Measured properties

## La2Zn5Pb (Cmcm, Z = 4, 200 K, diffraction)
Measured results
volume of the conventional unit cell: 703.4 Å³, or 21.98 Å³ per atom